When orthorhombic strontium manganese sulfide (SrMnS2) (Cmcm) is calculated with r²SCAN, the separation of the two highest valence bands in the VBM spin channel is 0.05 eV.
We ran r²SCAN on the (101) facet of tetragonal chromium iron germanide (CrFe6Ge) (P4/mmm) (half a layer of CrGe termination above 2 Fe) and found that its surface energy is 2.17 J/m².
We ran PET-OMat-S (machine-learned potential) on tetragonal Ca2MgNBi (P4/mmm) (in the Ca2MgNSb lattice) and found that its softest optical mode frequency at q = 0 (negative if unstable) is 77.84 cm^-1.
When orthorhombic intermetallic Pt2Rh3Au4 (Fmm2) is calculated with LDA (remark: doubtful), the DOS within ~0.4 eV of E_F is 1.383 states/eV per atom.
We ran r²SCAN on MgNb4O10 (P1) and found that its maximum phonon frequency is 874 cm^-1, its highest long-wavelength LO phonon frequency ω_LO is 872 cm^-1, its mean phonon frequency is 381 cm^-1, its Debye temperature θ_D from the average phonon frequency is 730 K, its maximum phonon gap is 0 cm^-1 and its zero-point energy is 70.8 meV atom⁻¹.
When monoclinic calcium actinium plutonium nitride (Ca3Ac2PuN6) (C2/m) is calculated with r2SCAN shifted to the HSE06 gap, the calculated absorption onset relative to the band gap is 0.10 eV, the direct optical absorption onset E_onset at 10 μm⁻¹ is 1.85 eV, the linear absorption coefficient (direct transitions, 589 nm) is 5.8 per μm and the ideal solar cell efficiency for a 0.5 μm thick absorber with direct absorption only is 24.6 %.
When cubic intermetallic ScAu2Al (Fm-3m) is calculated with r²SCAN, the 1D u_rms(Sc) at 0 K is 0.048 Å, the 1D u_rms(Au) at 0 K is 0.045 Å and the 1D u_rms(Al) at 0 K is 0.058 Å.
When triclinic C18H18Bi2Br6S4 (P-1) is calculated with r2SCAN+rVV10, the volume is 14.5 Å3/atom. When C18H18Bi2Br6S4 (P-1) is measured, the volume is 14.86 Å³/atom (100 K, diffraction).
We ran r²SCAN on cubic scandium indium sulfide (Sc2InS4) (Fd-3m) and found that its Sc 3d partial density of states at the Fermi level per eV per Sc atom is 0.75, its In 5s partial density of states at the Fermi level per eV per In atom is 0.67, its In 5p partial density of states at the Fermi level per eV per In atom is 0.12 and its S 3p partial density of states at the Fermi level per eV per S atom is 0.097.
When Ca4AgSn3 (P4/mmm) is calculated with r²SCAN, the real permittivity ε′ at 633 nm is -6.2 and the Im(ε) at 633 nm is 15.
When monoclinic La4Sb2PN2 (C2/m) is calculated with r2SCAN+rVV10, the DOS at the Fermi level (SOC included) is 0.27 per eV per atom.
When BiHfSe (C2/m) is calculated with r2SCAN+rVV10, the volume is 25.9 Å3/atom.
We ran r2SCAN shifted to the HSE06 gap on AgCd2(BO3)2 (P-1) and found that its index of refraction at 24° to the b-axis for a wavelength of 589 nm is 2.08, its refractive index for 589 nm light polarised at an angle of 49° to the a-axis is 2.80 and its 589 nm refractive index for polarization 33° off the c-axis is 3.50.
We ran r²SCAN on tetragonal magnesium rhodium germanide (Mg2RhGe2) (P4/mbm) and found that its closest Ge–Ge contact distance is 2.47 Å, its first-neighbor distance r(Rh–Ge) is 2.50 Å and its first-neighbor distance r(Mg–Ge) is 2.68 Å.
When rhombohedral barium platinum zinc silicide (Ba2Pt6ZnSi) (R-3m) is calculated with r²SCAN, the G is 29.0 GPa, the Young's modulus is 80.0 GPa, the Poisson's ratio ν is 0.38, the density ρ is 11.9 g/cc, the incompressibility K is 109 GPa and the universal anisotropy is 0.93.
We ran PBEsol on cubic cobalt nitride (Co8N) (Fm-3m) and found that its majority-spin plasma energy is 2.1 eV, its majority-spin density of states at the Fermi level is 0.23 per eV per atom, its λ (majority spin) is 0.19, its spin-resolved λ_tr for the majority channel is 0.20, its ω_p for minority-spin electrons is 3.1 eV and its minority-spin DOS at E_F is 0.79 per eV per atom.